Calculated properties

delafossite copper indium oxide by PET-OMAD-S (machine-learned potential) -> volume 14 Å^3/atom; vs observed: volume 13.60 Å³/atom (diffraction)
Ni3Zn3Si4 (Im-3m) by a learned potential, quasi-harmonic to first order, on a structure that the potential relaxed and DFT didn't -> mean linear thermal expansivity at 300 K calculated with a machine-learned force field (MLFF) 12.3 ppm/K, average linear CTE (300–1000 K, MLIP) 13.3 ppm/K, thermodynamic Grüneisen parameter at 300 K computed with a machine-learned interatomic potential 1.75, (∂P/∂T)_V at 300 K from a machine-learned interatomic potential 4.86 MPa/K, axial thermal expansivity along a at T = 300 K using a machine-learned force field 12.3 ppm/K, linear thermal expansion coefficient along the b axis at 300 K from a machine-learned potential 12.3 ppm/K
lead carbonate (PbCO3) (R3m), gap: own, wavelength: 589, thickness: 500 by r2SCAN+rVV10 with independent particles and r2SCAN+rVV10's gap, at 589 nm -> refractive index at 589 nm (for photon energies below the direct gap) 2.15, optical birefringence at λ = 589 nm (provided ħω is below the direct bandgap) 0.297
Ag2CuAsS4 (Pmn2_1) by DD-r2SCANH with spin-orbit coupling -> calculated energy band gap 1.1 eV
Li2ZnSiS4 (I-4) by r2SCAN+rVV10 -> density 2.56 g/cc, E_hull (compound itself excluded from the hull) -24 meV per atom, cohesive energy 3.93 eV per atom
huntite-type LuAl3(BO3)4 by r²SCAN -> magnetic moment 0.0 μB per atom
wurtzite zinc(II) oxide, neutral Vac_O defect, Zn-rich limit, 36-atom supercell by optB88-vdW (remark: doubtful: it includes the strain energy of another functional's geometry) -> formation enthalpy 0.9 eV
SrCu2O3 (Cmmm), double counting: fixed, kelvin: 600 by PBEsol+DMFT at 600 K with a fixed double counting, paramagnetic -> DMFT mass renormalization 3.8, DMFT electronic specific heat coefficient per formula unit 17.5 mJ/(mol K²), largest long-lived local moment of the paramagnet along a single axis from dynamical mean-field theory 0.4 μ_B, largest instantaneous local magnetic moment along one axis from DMFT 0.83 μ_B
MoCoAgCu (F-43m) by EAM (force field) -> lowest zone-center optical phonon frequency (negative if imaginary) 170.1 1/cm
CdTe with 50% ZnTe, doped with 10^18.2 cm⁻³ As, grown at 1000 °C with anion share 0.7 by VASP (PBEsol with hybrid band edges) -> log10 of the hole concentration in cm⁻³ 17.97, acceptor ionization energy 0.0612 eV, base-10 logarithm of the compensating charge per cubic centimeter 16.22, dopant chemical potential relative to saturation -0.205 eV
TaMoN2 (P-6m2) by r²SCAN -> density 12.11 g/cc, cohesive energy 6.61 eV per atom, density of states at the Fermi energy 0.46 per eV per atom
ZrBeB (P-6m2) by PBEsol with the coupling to phonons -> Sommerfeld constant γ 3.63 mJ/(mol K²)
wurtzite magnesium telluride, (10-10)-oriented surface, thickness t = 7.9 Å by LDA -> CBM depth below vacuum 3.6 eV
MnPd3 (Fm-3m) by r²SCAN -> density 10.27 g/cc, E_hull (compound itself excluded from the hull) 69 meV per atom, cohesive energy 4.18 eV per atom, density of states at the Fermi energy 0.28 per eV per atom
monoclinic copper germanium sulfide by r2SCAN with independent particles and HSE06's gap -> photovoltaic efficiency limit for an absorber thickness of 50 nm 20.0 %
Ir4Ni2Ge3 (Amm2) by PET-OMat-S (machine-learned potential) -> lowest zone-center optical phonon frequency (negative if imaginary) 45.05 1/cm
langasite-type BNGS by r²SCAN -> volume 14 Å^3/atom
MgCo2MnO4 (P2) by r2SCAN+U -> calculated E_g (direct) 2.44 eV
GeSiC2 (P-6m2) by rVV10 -> volume 16 Å^3/atom
Er3Cu4Sn4 (Immm) by GGA-PBE -> density 9.03 g/cc, E_hull (compound itself excluded from the hull) 6 meV per atom, density of states at the Fermi energy 0.22 per eV per atom
AgMgAlO3 (R3m) by r²SCAN -> heat of formation -2.3 eV per atom
beta-silicon carbide by GW (G₀W₀@PBE) -> calculated minimum direct band gap 5.621 eV; vs observed: smallest direct gap 5.8 eV (3C, X5v-X1c critical point transition, assigned with band calculation, reflectivity)
Ba4CrO5 (Cmcm) by r²SCAN -> volume 20 Å^3/atom
Ti4CNH2 (R-3m) by r²SCAN -> plasma energy ħω_p (r2SCAN) 3.47 eV, ρ(300 K) for 8 nm × 8 nm wire from r2SCAN 59.1 μΩ cm, phonon-limited resistivity at 77 K from the Ziman formula (r2SCAN) 4.26 μΩ cm, r2SCAN phonon-limited TCR at 300 K 0.436 % per K, τ_Drude (300 K, r2SCAN) 9.5 fs, electrical resistivity anisotropy ratio (max/min) 1.16
NaMgSb (P4/nmm) by HSE -> calculated E_g (direct) 1.69 eV
CsSb2F7 (C2) by r²SCAN -> heat of formation -2.6 eV per atom
hcp Cd (P63/mmc) by PET-MAD-S 1.6 (machine-learned potential) -> volume 22 Å^3/atom; vs observed: volume 21.59 Å³/atom (diffraction)
WRuGe2 (Fm-3m) by GGA-PBEsol (remark: without LO-TO splitting) -> maximum zone-center phonon frequency (no LO-TO splitting) 211 1/cm
rock salt cesium chloride by GGA-PBE -> K_0 12 GPa; vs observed: CsCl (Pm-3m): bulk modulus 18.01 GPa
YPtSi2 (Immm) by r²SCAN -> heat of formation -1.0 eV per atom
MnCoPtNi, (110)-oriented slab, ~8 Å thick, indexed on the ordered crystal's axes by GGA-PBE -> magnetic moment 1.6 μB per atom
calcium scandate (CaSc2O4) (Pnma) by r²SCAN -> electron effective mass 1.05 mₑ